{"compound": "RhBO3", "space_group": "R-3c", "method": "DFT (r2SCAN)", "bulk elastic modulus [GPa]": 231}
{"compound": "intermetallic La2PtCu3Ga4", "space_group": "P-4m2", "method": "DFT (r2SCAN)", "bulk elastic modulus [GPa]": 99}
{"compound": "ScInAl2N4 (scandium indium aluminum nitride)", "space_group": "C2/m", "method": "HISS", "bulk elastic modulus [GPa]": 251}
{"compound": "intermetallic Hf2TiRh9", "space_group": "P4/mmm", "method": "DFT (r2SCAN)", "bulk elastic modulus [GPa]": 243}
{"compound": "InGa5P5Sb", "space_group": "P3m1", "method": "GFN1-xTB (tight binding)", "bulk elastic modulus [GPa]": 69}
{"compound": "ilmenite-type ZnSiO3", "space_group": "R-3", "expt.": "bulk modulus = 216 GPa (ilmenite, static compression XRD)", "method": "DFT (r2SCAN)", "bulk elastic modulus [GPa]": 215}
{"compound": "Zn2Cd3SeS4", "space_group": "Cm", "method": "DFT (PBEsol)", "bulk elastic modulus [GPa]": 65}
{"compound": "cubic CeO2", "expt.": "bulk modulus = 195 GPa (cubic fluorite, single crystal, high-pressure single-crystal XRD)", "method": "DFT (LDA)", "bulk elastic modulus [GPa]": 206}
{"compound": "AgSc8In7F48 (silver scandium indium fluoride)", "space_group": "R-3", "method": "DFT (r2SCAN)", "bulk elastic modulus [GPa]": 14}
{"compound": "intermetallic Nb3Mo4", "space_group": "R-3m", "method": "DFT (PBEsol)", "bulk elastic modulus [GPa]": 238}
{"compound": "YZr4N4 (yttrium zirconium nitride)", "space_group": "I4/m", "method": "DFT (r2SCAN)", "bulk elastic modulus [GPa]": 199}
{"compound": "intermetallic HfNiPdIn", "space_group": "F-43m", "method": "DFT (r2SCAN)", "bulk elastic modulus [GPa]": 160}